Measured properties

compound, source, volume of the conventional unit cell [Å³]
"Co2Ge (P63/mmc, 6 atoms per cell, X-ray diffraction)", measured, 66.39
"LiCa2HC3 (P4/mbm, 14 atoms per cell, 150 K, diffraction)", measured, 174.7
"VZrF6 (Fm-3m, Z = 4, diffraction)", measured, 535.6
"Zr4Ir2N (eta (filled Ti2Ni type), Fd-3m, 112 atoms per cell)", measured, 1884
"CsAl(MoO4)2 (P-3m1, 12 atoms per cell, 295 K)", measured, 214.5
"Bi2O2Se (tetragonal layered, I4/mmm, Z = 2)", measured, 183.1
"OsAl (B2, Pm-3m, Z = 1)", measured, 27.03
"PtPb2O4 (Pbam, Z = 4, diffraction)", measured, 456.4
"AgI (wurtzite, P63mc, 4 atoms per cell, X-ray diffraction)", measured, 137.4
"Cr2GaC (Cr2AlC type, P63/mmc, Z = 2)", measured, 92.01
"Ho(OH)3 (hexagonal, P63/m, Z = 2)", measured, 120.1
"Rb2SeCl6 (K2PtCl6 type, Fm-3m, 36 atoms per cell)", measured, 994
"AlF3 (Cmcm, Z = 12, diffraction)", measured, 593.4
"Zr (β, bcc, Im-3m, 2 atoms per cell, above 863 C)", measured, 47.01
"CaPd (cP2, Pm-3m, Z = 1)", measured, 43.54
"Mo2Hf (η, MgCu2 type, Fd-3m, Z = 8)", measured, 431.2